Computed values

compound, symmetry, theory, lattice parameter a [angstrom], b-axis length [angstrom], cell parameter along the c axis [angstrom], lattice angle β [°], experimental value
monoclinic Ca4GdO10B3, Cm, r²SCAN+D4, 8.056, 15.953, 3.544, 101.28, "a = 8.105, b = 16.032, c = 3.56 Å (295 K, powder XRD, on the paper's own axes)"